Simulation summary

Crystal & Symmetry & System & Theory & Result & experiment \\
\hline
MgZn₂O₃ & I4/mmm & - & GGA-PBEsol & hole effective mass mh* harmonically averaged over directions 0.811 m_0 & - \\
TiMo & Pm-3m & - & r²SCAN & V/N 15.7 Å³ per atom & - \\
Ba₉HfSn₈O₂₇ & R-3 & - & r²SCAN & magnetic moment per atom 0.00 μ_B/atom & - \\
Tl₃BiTeS₂ & P2₁2₁2₁ & - & r2SCAN+rVV10 & magnetic moment per atom 0.00 μ_B/atom & - \\
KRh2P2 & I4/mmm & - & GGA-PBEsol & mass per unit volume 5.25 g/cm3; Fermi-level density of states 0.28 per eV per atom & - \\
RbSnP & P63mc & - & HSEsol & calculated smallest valence-to-conduction band separation at the same k-point 1.30 eV; mass per unit volume 4.29 g/cm3; energy relative to competing phases -28 meV/atom & - \\
Ba₂FeReO₆ & P6₃mc & - & r²SCAN & mass per unit volume 7.43 g/cm3; crystal binding energy relative to isolated atoms 5.72 eV/atom; Fermi-level density of states 0.278 per eV per atom & - \\
Ti₂Sn₂S₇Se & - & two-dimensional crystal, uniaxial strain εxx = +0.8%, x ∥ shortest lattice vector & GGA-PBEsol & resulting in-plane strain in the transverse direction -0.294 % & - \\
Li₂Mg₂HgCd₅ & Amm2 & - & r2SCAN, from the optical spectrum & intraband plasma energy ħω_p 6.20 eV & - \\
orthorhombic ruthenium diboride & - & - & r²SCAN & incompressibility 298 GPa & bulk modulus 281 GPa (X-ray diffraction under pressure) \\
TiNbCN & R3m & - & r²SCAN & magnetic moment per atom 0.00 μ_B/atom & - \\
α-rhombohedral elemental boron & - & under an applied pressure of 10 GPa & mBJ & calculated min. direct gap 1.764 eV & B (amorphous): smallest direct gap 1.38 eV (film, from spectral dependence of imaginary permittivity, optical constants) \\
InGaP₂ & P4/mmm & - & GGA-PBEsol & lowest zone-center optical phonon frequency (negative if imaginary) 44.62 cm⁻¹ & - \\
LaAgH₃ & Pm-3m & - & BEEF-vdW & mass per unit volume 6.58 g/cm3; Fermi-level density of states 0.38 per eV per atom & - \\
B1 scandium monoarsenide & - & +2.4% (001) biaxial strain & GGA-PBEsol & lowest zone-center optical phonon frequency (negative if imaginary) 214.0 cm⁻¹; basal-plane ρe-ph at 300 K 18.21 μΩ cm; c-axis electron-phonon resistivity at 300 K 14.99 μΩ cm; λep 0.125; conduction-electron mean free path at 300 K 24.95 nm & unstrained ScAs (Fm-3m): resistivity 219 μΩ cm (powder, 300 K, four-lead) \\
LiRh₆As₄ & P-6m2 & (10-11) slab, another termination & r²SCAN & E_surf 1.34 J m⁻² & - \\
monoclinic argentic oxide & - & - & HSE & E_form 0.10 eV/atom & formation enthalpy -12 kJ/mol, or -0.063 eV per atom (at 298 K) \\
GaBAs₂ & R3m & -2.25% (0001) biaxial strain & r²SCAN & lattice parameter along the a axis 3.613 angstrom; lattice parameter c 18.55 angstrom; mass per unit volume 5.474 g/cm3; mean nearest-neighbor separation 2.162 angstrom; smallest first-neighbour distance of arsenic 2.068 angstrom; distance from arsenic to the furthest atom in its first coordination sphere 2.432 angstrom & - \\
LiBa₂Sb₃ & I4mm & - & r2SCAN+rVV10 & photon-energy span of the optically clear window above the lowest-lying plasmon mode 0.00 eV; hyperbolic window width ΔE 1.71 eV; CIE 1976 a,b chroma 23; lightness in CIE L*a*b* colour space 61; CIELAB red–green component 23; b* color value (+ yellow, − blue) -1 & - \\
BaPd₃Si₂ & P6/mmm & - & r²SCAN & mass per unit volume 7.55 g/cm3; crystal binding energy relative to isolated atoms 4.61 eV/atom; Fermi-level density of states 0.60 per eV per atom & - \\
cubic perovskite lead hafnium oxide & - & - & HSE & calculated band-gap energy 3.50 eV & PbHfO3 (perovskite, Pbam): band gap 3.4 eV (optical measurement) \\
HfTiRe₂ & Fm-3m & - & PET-OMAD, Reuss's bound at 300 K (on a structure that the potential relaxed and DFT didn't) & bulk modulus in the Reuss approximation at 300 K computed with a machine-learned force field 205 GPa & - \\
AlBN2 & - & sheet & DFT-LDA & lowest zone-center optical phonon frequency (negative if imaginary) 207.1 cm⁻¹ & - \\
BaSn₃ & P6₃/mmc & - & r²SCAN & α_sol (flat surface) 40 %; LSPR quality factor −ε′/ε″ (λ = 532 nm) 0.00; optical reflectivity at a wavelength of 532 nm 57 %; luminous transmittance in daylight (10 nm film) 22 %; reflectance difference between polarizations at 532 nm 13 points & - \\